At the r2SCAN level, the (110) surface of Pb2O(SO4) (space group C2/m) (ending in Pb over O, from the bulk band edges) shows a surface ionization energy of 5.71 eV.
According to r2SCAN, orthorhombic Al2 Fe3 Ni3 (space group Pmmm) has a magnetic moment of 1.19 μB per atom.
At the HSE06 level, ringwoodite (dimagnesium silicate) shows a bulk modulus in HSE06 of 190 GPa, a shear modulus in HSE06 of 126 GPa and a Young's modulus in HSE06 of 310 GPa. Measurements on it find a bulk modulus of 183 GPa (ringwoodite, 300 K, isothermal) and a shear modulus of 120 GPa (ultrasonics). Measurements on Mg2SiO4 (Pnma) find a Young's modulus of 198 GPa (296 K, from the bulk modulus and Poisson's ratio measured by Chung).
According to r2SCAN+rVV10, rhombohedral Br12 Rh1 Y7 (space group R-3) has a bulk modulus of 20 GPa.
At the r2SCAN+U level, monoclinic Ca2 Mn1 O8 Ta2 (space group C2/c) shows an electrons per atom (filled shells, Mn 3d) of 5.1, a band centre from the valence band top (filled shells, Mn 3d) of -2.27 eV, an electrons per atom (filled shells, Ta 5d) of 2.4, a band centre from the valence band top (filled shells, Ta 5d) of -4.58 eV, an electrons per atom (filled shells, O 2p) of 5.1 and a band centre from the valence band top (filled shells, O 2p) of -3.25 eV.
At the r2SCAN+rVV10 level, triclinic C<sub>16</sub>H<sub>13</sub>ClO<sub>2</sub>S (space group P-1) shows an energy above hull of 219 meV/atom, a cohesive energy of 5.07 eV/atom and a density of 1.57 g/cm³.
At the r2SCAN + spin-orbit coupling level, PdAg2S (space group Cmcm) (remark: The undoped crystal's own electrons and holes change the coefficient by 10 μV/K or more up to 10²¹ per cm³ at 300 K, up to 10²¹ at 600 K and up to 10²¹ at 900 K, and the second set's often at heavier doping and lower temperature too. Those values, of which some even have their sign reversed, hang on the overlap, and on giving electrons and holes the same relaxation time. r2SCAN can close a real gap. HSE06 gives these bands no gap) shows a undoped conductivity over relaxation time (300 K) of 94 ×10¹⁸ per Ω m s, a undoped conductivity over relaxation time (600 K) of 94 ×10¹⁸ per Ω m s and a undoped conductivity over relaxation time (900 K) of 95 ×10¹⁸ per Ω m s.
At the r2SCAN level, tetragonal As2 La1 Pd7 (space group I4/mmm) shows a resistivity times mean free path along worst axis of 31.3 ×10⁻¹⁶ Ω m².
At the r2SCAN + spin-orbit coupling level, orthorhombic Au7 Rb3 (space group Cmmm) (remark: The undoped crystal's own electrons and holes change the coefficient by 10 μV/K or more up to 10²¹ per cm³ at 300 K, up to 10²¹ at 600 K and up to 10²¹ at 900 K, and the second set's often at heavier doping and lower temperature too. Those values, of which some even have their sign reversed, hang on the overlap, and on giving electrons and holes the same relaxation time. r2SCAN can close a real gap. HSE06 gives these bands no gap) shows a undoped Seebeck coefficient (a, 300 K) of -9 μV/K, a undoped Seebeck coefficient (a, 600 K) of -17 μV/K, a undoped Seebeck coefficient (a, 900 K) of -22 μV/K, a undoped Seebeck coefficient (b, 300 K) of 9 μV/K, a undoped Seebeck coefficient (b, 600 K) of 19 μV/K and a undoped Seebeck coefficient (b, 900 K) of 27 μV/K.
At the r2SCAN+D3(BJ) level, trigonal Hf3 S1 Se3 Te2 (space group P3m1) shows a density of states within about 0.2 eV of the Fermi level of 0.157 states/eV per atom.
According to r2SCAN, Sc2RuAl3 (space group P63/mmc) has a states at the Fermi level per eV per atom of its element (Sc 3d) of 0.93, a states at the Fermi level per eV per atom of its element (Ru 4d) of 0.62 and a states at the Fermi level per eV per atom of its element (Al 3p) of 0.31.
According to r2SCAN+rVV10, tetragonal In2 S1 Te2 (space group I4<sub>1</sub>md) has a field gradient Vzz (In) of -10.3 ×10²¹ V/m², a field gradient's asymmetry (In) of 0.34, a quadrupole coupling size (In) of 192 MHz, a highest NQR line (In) of 31.7 MHz, a field gradient Vzz (Te) of -16.9 ×10²¹ V/m² and a field gradient's asymmetry (Te) of 0.00.
According to r2SCAN with HSE06 band edges, Be on Al's site in T2-MgAl2C2 (space group P-3m1) (in the growth that favours it most) has a formation energy with Fermi level at valence band top (charge 0) of 1.72 eV and a formation energy with Fermi level at valence band top (charge -1) of 1.74 eV.
According to PET-OMAD-S+D3(BJ) (machine-learned potential), rhombohedral alite (C3S) (-1.2% equibiaxial strain in (10-10)) has a lowest optical phonon at the zone centre (negative if imaginary) of 47.62 cm⁻¹.
At the r2SCAN level, MnRu4Ga3 (space group I4/mmm) shows a states at the Fermi level of 0.70 per eV per atom.
At the r2SCAN+rVV10 level, a film of cubic Ti<sub>3</sub>AlC(100) on hexagonal AgAlO<sub>2</sub>(10-10) shows a shortest distance across of 1.90 Å and an interface dipole of -0.93 eV.
At the r2SCAN+rVV10 level, paraguanajuatite (dibismuth triselenide) shows an exfoliation energy of 18.5 meV/Å².
At the DD-RSH-CAM level, Na on W's site in 2H-WSe2 (space group P63/mmc) shows a transition level above valence band (0/-1) of 0.51 eV, a transition level below conduction band (0/-1) of 1.01 eV, a transition level above valence band (-1/-2) of 0.97 eV and a transition level below conduction band (-1/-2) of 0.55 eV.
At the r2SCAN+rVV10 with HSE06 band edges level, the tetragonal ZnGeAs<sub>2</sub>(100)/cubic SrTiO<sub>3</sub>(100) interface, lattice match 2 shows a valence offset (film less substrate) of 2.71 eV and a conduction offset (film less substrate) of 0.399 eV.
At the r2SCAN+rVV10 with HSE06 band edges level, the cubic BP(111)B/cubic CaF<sub>2</sub>(111) interface shows a valence offset (film less substrate) of 5.67 eV and a conduction offset (film less substrate) of -1.88 eV.
According to r2SCAN, troilite (FeS) (space group P-62c) has an electron density of states mass of 13 m_e, an effective density of conduction states at 300 K of 1.2e+21 per cm³, a distance to the next conduction band of its spin of 0.00 eV, a hole mass of 5.6 m_e, a hole density of states mass of 14 m_e and an effective density of valence states at 300 K of 1.3e+21 per cm³.
According to r2SCAN, SrP6N12H4 (space group Fmm2) has a bulk over shear modulus of 1.54, a longitudinal sound speed of 7.94 km/s, a transverse sound speed of 4.68 km/s, a mean sound speed of 5.19 km/s, a Debye temperature of 700 K and a minimum lattice thermal conductivity of 2.0 W/(m K).
At the PBEsol level, Mn2IrSn (space group F-43m) (remark: not the ground state) shows a lowest optical phonon at the zone centre (negative if imaginary) of 132.3 cm⁻¹.
At the r2SCAN level, tetragonal Ag1 Ba1 In6 (space group P4/mmm) shows a bulk modulus of 45 GPa.